Simulation summary

Formula, Space group, Case, Theory, Result, experiment
GaCuSi2As4, "I-4, #82", -, r2SCAN meta-GGA, electronic permittivity 13.32, -
hexagonal LiO, "P63/mmc, #194", at 3 gigapascals, GW (G0W0 from PBE), calculated band gap 5.38 eV, "LiO (P63/mmc) at ambient pressure: optical gap 3.0 eV (powder, 295 K, UV/Vis diffuse reflectance)"